DFT results

At the r2SCAN meta-GGA level, Au<sub>5</sub>Ga<sub>2</sub>Sb<sub>2</sub> [P-1] shows an electrons per atom (filled shells, Sb 5s) of 1.8, a band centre from the Fermi level (filled shells, Sb 5s) of -9.26 eV, an electrons per atom (filled shells, Sb 5p) of 3.4 and a band centre from the Fermi level (filled shells, Sb 5p) of -3.59 eV. At the MS-B86bl level, D019 Fe<sub>3</sub>Ga ((10-10)-plane biaxial strain: +1.6%) shows a density of states within about 0.2 eV of the Fermi level of 0.559 states/eV per atom, a spin polarisation near the Fermi level of -40.26 %, a largest spin moment on one atom of 2.462 μB, an energy relative to the unstrained cell of 1.461 meV/atom and a mean in-plane stress, positive in tension of 0.902 GPa. As measured, unstrained Fe3Ga (Fm-3m) has an ordered moment of 1.7 μB (for Fe). At the r2SCAN meta-GGA level, TiPt<sub>4</sub>Zn<sub>3</sub> [Pmma] shows a resistivity times mean free path along worst axis of 25.7 ×10⁻¹⁶ Ω m². According to r2SCAN meta-GGA, NbMnGe [Pnma] has a field gradient Vzz (Nb) of -2.19 ×10²¹ V/m², a field gradient's asymmetry (Nb) of 0.72, a quadrupole coupling size (Nb) of 17.0 MHz, a highest NQR line (Nb) of 2.71 MHz, a field gradient Vzz (Mn) of 1.79 ×10²¹ V/m² and a field gradient's asymmetry (Mn) of 0.42. At the r²SCAN+rVV10 level, I-42d silica(001) (distorted by relaxation) on Im-3m tungsten(100) (remark: carriers leaked into the film; an idealized interface; this method failed its lab check) shows an inverse interface capacitance with relaxed ions of -1.8 m²/F and an added equivalent oxide thickness with relaxed ions of -0.6 Å. According to DFT-LDA, Ti<sub>2</sub>Ru<sub>3</sub>AgAl<sub>2</sub> [P4/mmm] has a formation energy of -0.63 eV per atom. According to r2SCAN meta-GGA, La<sub>2</sub>CuN<sub>2</sub>F<sub>2</sub> [I4/mmm] has a volume of 14.9 Å³ per atom. According to r²SCAN with HSE06 band edges, largely disordered LaPt on amorphous zirconia, interfacial oxygen 7 nm⁻² (remark: a learned potential made the glass; doubtful) has a hole barrier of 4.268 eV. At the HISS level, TiNb2CoIr2Al6 [Cmmm] shows a density of states within about 0.4 eV of the Fermi level of 0.258 states/eV per atom and an energy of mixing from Ti3CoIr2Al6 and Nb3CoIr2Al6 in the Cmmm structure of -17.48 meV/atom. At the BEEF-vdW level, MoNi<sub>3</sub>Al<sub>2</sub> [P4/mmm] shows a lowest optical phonon at the zone centre (negative if imaginary) of 126.3 cm⁻¹. At the r²SCAN+D3(BJ)-ATM level, Au<sub>2</sub>Sb [Fm-3m] shows a volume of 22.8 Å³ per atom. According to r²SCAN + SOC, holes in MgSi<sub>2</sub>B<sub>12</sub> [Pnma] has a Seebeck coefficient at 900 K (doping 1e+18 per cm³) of 736 μV/K, a Seebeck coefficient at 900 K (doping 1e+19 per cm³) of 537 μV/K, a Seebeck coefficient at 900 K (doping 1e+20 per cm³) of 339 μV/K and a Seebeck coefficient at 900 K (doping 1e+21 per cm³) of 144 μV/K.